Simulation summary

orthorhombic As3Au5CaNi (space group Cmc21) | DFT (r2SCAN) | volume: 19.0 Å³/atom
cubic Ba2CrO6Sb (space group Fm-3m) | PET-OMat-S (machine-learned potential) | volume: 13.7 Å³/atom
orthorhombic LaNiOs (space group Imma) | DFT (r2SCAN) | volume: 17.9 Å³/atom
GeS2 (space group I-42d) | DFT (r2SCAN) | volume: 24.2 Å³/atom; vs experiment: volume = 22.88 Å³/atom (diffraction)